compound & symmetry & system & measured & functional & remark & result \\
\hline
barium molybdenum oxide (BaMoO3) & C222_1 & - & - & r²SCAN & - & avg. spin mag. moment per Mo (own + induced) 1.28 Bohr magnetons \\
MgSnN2 (magnesium tin nitride) & I-42d & - & MgSnN2 (alloy, Fm-3m): band gap 2.3 eV & HSE & - & calculated band gap E_g 2.18 eV \\
magnesium gallium vanadium oxide (MgGaVO4) & P4_1 & - & - & r2SCAN+U & - & total magnetic moment per atom 0.00 μB per atom \\
D022 niobium trialuminide & - & - & - & r²SCAN & - & volume per atom 15.8 Å³ per atom \\
rutile germanium(IV) oxide & P4_2/mnm & pair made of an Al dopant on a Ge site and a N dopant on an O site (Al_Ge–N_O) & - & HSE & Al_Ge–N_O(+3) has rearranged away from the named sites; the host may rearrange around N_O(+4) & E_b for Al_Ge′ + N_O^{••••} -> (Al_Ge–N_O)^{•••} (positive if bound) 2.81 eV \\
Al(110) on a K2SnCl6(110) substrate & - & - & - & r2SCAN+rVV10 & - & shortest film–substrate distance 2.24 angstrom; dipole-induced potential shift at the interface -0.254 eV \\
Ba2Pt4AgGe3 & P-4m2 & - & - & r²SCAN & - & bandgap calculated with spin–orbit coupling (SOC) 0.00 eV \\
a-O60La40 & - & W dopant on a La site (W_La), site-averaged & - & HSE & this method failed its lab check; a learned potential made the glass & effective correlation energy U_eff at q = +2 0.12 eV; effective correlation energy U_eff at q = +1 0.50 eV; effective correlation energy U_eff at q = 0 0.29 eV \\
titanium telluride (TiTe4) & P4/mcc & - & - & LAK & - & volume per atom 31.9 Å³ per atom \\
La6BiP2S3 & C2/m & - & - & r2SCAN+rVV10 & - & NN La–S separation 2.92 angstrom; NN La–P separation 2.97 angstrom; NN La–Bi separation 3.15 angstrom \\
cobalt vanadium oxide (CoVO3) & P-1 & - & - & r2SCAN+U and HSE06 & - & position of the strongest infrared absorption band 542 cm⁻¹; integrated intensity of the strongest infrared absorption band 1066 km/mol; sum of IR intensities 5533 km/mol; largest ω_LO among the polar modes 824 cm⁻¹ \\
MgCu2Al intermetallic & C2/m & - & - & HSE & - & density of electronic states g(E) within roughly 0.4 eV on either side of the Fermi level 0.187 states/eV per atom; highest phonon frequency at q = 0 for the cell used in the calculation 318.7 cm⁻¹ \\
K2Ti2O5 (potassium dititanate) & C2/m & - & - & r²SCAN & - & effective mass of holes at 22° to the ab-plane normal 2.8 m₀; hole eff. mass (5° from [10−1]) 3.8 m₀; hole mass along the b-axis 4.7 m₀ \\
VMoFe2 & P4/mmm & - & - & r²SCAN & - & mean Bader charge on vanadium atoms 0.80 e; mean Bader charge on molybdenum atoms 0.09 e; mean Bader charge on iron atoms -0.45 e \\
MnNi3 on 6H-SiC(0001) & - & - & - & r2SCAN with HSE06 band edges & this method failed its lab check & n-SBH 1.36 eV; p-SBH 1.55 eV \\
Na3P(10-11) on a RuSi(100) substrate & - & - & - & r2SCAN+rVV10 & - & work of separation W_sep 1.38 J m-2; shortest film–substrate distance 2.36 angstrom; dipole-induced potential shift at the interface -3.15 eV \\
CoICl & Pna21 & - & - & r2SCAN+U+rVV10 & - & DOS effective mass m_d* of the conduction band 6.3 m₀; N_c at room temperature 3.9e+20 per cm³; ΔE to next CB (same spin) 0.00 eV; hole effective mass m_p* 2.9 m₀; hole DOS effective mass 3.6 m₀; effective density of states for holes at room temperature 1.7e+20 per cm³ \\
thallium cerium tin bromide (TlCeSn2Br8) & P2/m & - & - & r2SCAN+U & - & on-site magnetic moment m_Ce 1.01 Bohr magnetons \\
ordered TiSe1.5Te0.5 & P-6m2 & uniaxially strained by +2.4% along [0001], zero transverse strain & - & v2-sregTM & - & density of electronic states g(E) within roughly 0.4 eV on either side of the Fermi level 0.602 states/eV per atom \\
Sr2Sb2O2Se3 & C2/m & electron carriers & - & r2SCAN with spin–orbit coupling & The undoped crystal's own electrons and holes change the coefficient by 10 μV/K or more up to 10¹⁸ per cm³ at 900 K, and the second set's often at heavier doping and lower temperature too. Those values hang on the gap, and on giving electrons and holes the same relaxation time. r2SCAN usually makes a gap too narrow. HSE06 gives these bands a gap of 1.12 eV & maximum PF/τ at room temperature 13 ×10¹⁰ W/(m K² s); maximum PF/τ at 600 K 37 ×10¹⁰ W/(m K² s); maximum PF/τ at 900 K 59 ×10¹⁰ W/(m K² s) \\
radium lead oxide (Ra2PbO4) & I4/mmm & - & - & r2SCAN with spin–orbit coupling & - & r²SCAN bandgap including SOC 1.49 eV \\
Fe2GeO5 & Imm2 & temperature: 300 & - & r2SCAN+U & without scattering by spins & r2SCAN+U Boltzmann-transport lattice thermal conductivity κ_l along the highest-κ direction at room temperature 30.58 W m⁻¹ K⁻¹; average κ_L at room temperature without isotope scattering (r2SCAN+U, phonon BTE) 17.72 W m⁻¹ K⁻¹; lattice thermal conductivity along the a axis at room temperature from the Boltzmann transport equation with r2SCAN+U 30.58 W m⁻¹ K⁻¹; lattice thermal conductivity along the b axis at room temperature (BTE, r2SCAN+U) 10.55 W m⁻¹ K⁻¹; c-axis lattice thermal conductivity at room temperature from the Boltzmann transport equation with r2SCAN+U 10.92 W m⁻¹ K⁻¹ \\
Cu2HfS3 & P21/m & - & - & r2SCAN shifted to the HSE06 gap & - & refractive index n (λ → ∞) 2.88; optical permittivity ε_opt 8.32; n(589 nm) 3.28; zero-frequency electronic birefringence Δn(0) 0.046; Δn at 589 nm 0.064; photon energy hν at the 1 per micron onset of direct absorption 1.64 eV \\
potassium indium hydride (KInH) & R-3m & - & - & r2SCAN+rVV10 & - & volume per atom 25.8 Å³ per atom \\
AgPd2(PO4)2 & Fddd & at a temperature of 600 K & - & r²SCAN & - & ω at 50% κ_ph accumulation 50 cm⁻¹; ω at 90% κ_ph accumulation 173 cm⁻¹ \\
Cs2MnF6 (caesium hexafluoromanganate(IV)) & P-3m1 & (0001)-plane biaxial strain: +1% & - & vdW-DF-cx & - & total magnetic moment per atom 0.33 μB per atom \\
Ti2Ta3Nb2 intermetallic & C2/m & - & - & r²SCAN & - & Fermi-level density of states 1.42 per eV per atom \\
SnO2(100) on a TlBr(110) substrate, lattice match 2 & - & - & - & r2SCAN+rVV10 & - & work of separation W_sep 0.502 J m-2; shortest film–substrate distance 2.66 angstrom; dipole-induced potential shift at the interface 1.05 eV \\
vanadium manganese arsenide (VMn2As) & Fm-3m & - & - & r²SCAN & - & crystal density 6.86 g cm⁻³ \\
CoAl6Sn2 intermetallic & P-62m & - & - & r²SCAN & - & Wulff shape elongation 1.19; equilibrium crystal shape (ECS) flatness 1; percentage of total facet area from the dominant form in the equilibrium morphology 52 %; average surface energy γ_avg of the Wulff particle 0.723 J m-2; E_form (5 nm NP) 0.071 eV/atom; equilibrium crystal shape (ECS) sphericity Ψ 0.93 \\
Rb2PdBr4Cl2 & I4/mmm & - & - & r2SCAN+rVV10 & - & E(VB) − E(VB−1) 0.33 eV \\
a-Si0.65Sr0.21Al0.14O0.86N0.57 & - & - & - & r2SCAN+rVV10 & a learned potential made the glass & glass-limit thermal conductivity at room temperature from Cahill's formula 1.1 W m⁻¹ K⁻¹; Cahill-Pohl minimum thermal conductivity at high temperature 1.4 W m⁻¹ K⁻¹; compressional wave velocity 6.46 km s⁻¹; S-wave velocity 3.67 km s⁻¹ \\